Simulation summary

G0W0 and the Bethe-Salpeter equation, for the lowest exciton, which may be dark or indirect run on monoclinic Ge1 In2 Li2 S6 (Cc), geometry optimized with r2SCAN finished: computed optical gap = 3.53 eV [observed: optical gap = 3.45 eV (at an unstated temperature)]